Computed values

PBE predicts that Sr2MnWO6 in P21/c has a density of 6.45 g/cm^3, an energy above the lowest-energy combination of other phases of 24 meV atom⁻¹ and a cohesive energy of the solid of 5.88 eV/atom. Measurements on Sr2MnWO6 (cubic, (NH4)3FeF6 type, Fm-3m) find a density of 6.59 g/cm³ (calculated from lattice constant).
r2SCAN predicts that YCoBC in P4/nmm has a density of 5.85 g/cm^3, a cohesive energy of the solid of 6.10 eV/atom and a D(EF) of 0.52 per eV per atom.
PET-OMAD-S (machine-learned potential) gives MgGeN2 (magnesium germanium nitride) in R-3m (+0.8% uniaxial strain parallel to [0001]) an E(ε) − E(0) of 0.822 meV atom⁻¹ and a longitudinal stress in uniaxial tension (+) or compression (−) of 3.502 GPa.
r2SCAN gives YCrO3 in Pnma a largest altermagnetic band splitting of 0.10 eV, an average AM spin splitting of 0.016 eV and an energy gain of the most stable altermagnetic configuration over the lowest non-altermagnetic one of 4.4 meV per magnetic atom.
r2SCAN gives Nb6Ni16Si7 in Fm-3m an average volume per atom of 12.0 Å³/atom.
PET-MAD-S 1.6 (machine-learned potential) predicts that K4CdSb2 in R-3m has a K0 of 13 GPa.
r2SCAN gives K2O2 (potassium peroxide) in Immm a density of 2.41 g/cm^3, an energy above the lowest-energy combination of other phases of -91 meV atom⁻¹ and a cohesive energy of the solid of 3.03 eV/atom. Measurements on K2O2 (Cmce) find a density of 2.4 g/cm³.
r2SCAN+rVV10, with faces that PET-OMat relaxed and DFT didn't gives KBa2AlTe4 in I-42m (face: (0 0 1)) a formation energy of a 5 nm nanoparticle (slabs relaxed with an MLIP only) of -1.395 eV/atom.
PBEsol predicts that rock-salt magnesia has a harmonic mean of the directional hole effective masses of 0.840 m₀, a Voigt–Reuss–Hill shear modulus of 127.6 GPa, an isotropic Young's modulus in the Voigt–Reuss–Hill (VRH) scheme of 302.8 GPa, a C11 of 300.1 GPa and a C12 of 91.66 GPa. In the lab, it shows a shear modulus of 130.8 GPa, a Young's modulus of 315 GPa (ceramic, 293 K), a C11 of 297.08 GPa (single crystal, 298 K) and a C12 of 92 GPa (cubic, single crystal, 298 K).
PBE+U predicts that FeRhO3 in P63/mmc has a largest atomic magnetic moment of 3.60 μ_B, a spontaneous magnetization of 0.00 T and an energy advantage of parallel spin alignment over the best alternative arrangement of -280 meV per magnetic atom.
r2SCAN gives CaMnSn in P-62m a formation energy from the elements of -0.48 eV/atom.
r2SCAN predicts that MgMoN2 in P63/mmc has an elastic shear modulus of 202.2 GPa and a Young's modulus of elasticity of 483 GPa.
r2SCAN gives CuZr2S4 in Fd-3m a magnetic moment per atom of 0.00 μB per atom.
PET-MAD-S 1.6 (machine-learned potential) predicts that Zr2As2S in P-3m1 has a formation energy from the elements of -1.08 eV/atom.
GFN1-xTB (tight binding) predicts that diamond-cubic germanium in Fd-3m has an average volume per atom of 24.4 Å³/atom. In experiments on Ge (Fd-3m), the volume is 22.63 Å³/atom (diffraction).
PBEsol predicts that TiHfC2 in I41/amd (remark: without LO-TO splitting) has a top zone-centre optical mode of 635 cm⁻¹.
SevenNet-l3i5 (machine-learned potential) gives Zr3Si3N8 in R3 a lowest zone-center optical phonon frequency (negative if imaginary) of 118.5 cm⁻¹.
PBEsol predicts that ordered ZnTe0.75S0.25 in P-43m has a harmonic mean of the directional hole effective masses of 0.201 m₀.
r2SCAN predicts that ZnHgSTe in Pmm2 ([100]–[001] shear strain: +4.5%) has an E(ε) − E(0) of 4.938 meV atom⁻¹ and a shearing stress (τ) of 1.301 GPa.
r2SCAN gives CaMoC2 in P63/mmc a density of 5.10 g/cm^3, a cohesive energy of the solid of 5.82 eV/atom and a D(EF) of 0.25 per eV per atom.
PBEsol gives half-Heusler HfPtGe (+2.4% strain along the [001] axis, no transverse cell relaxation) an average nearest-neighbor distance ⟨dNN⟩ of 2.668 Å, a shortest Pt–neighbor distance in the first coordination shell of 2.668 Å and a longest Pt bond length in the first coordination shell of 2.668 Å.
PBEsol gives NaAgTe in P4/nmm an absolute ratio of negative- to positive-Grüneisen mode contributions to thermal expansion at room temperature (PBEsol) of 0.0 %.
HSE06 gives TlYS2 in R-3m a calculated bandgap energy of 2.07 eV.
HSEsol predicts that LiMg2GaS4 in I-4 has an average volume per atom of 20.9 Å³/atom.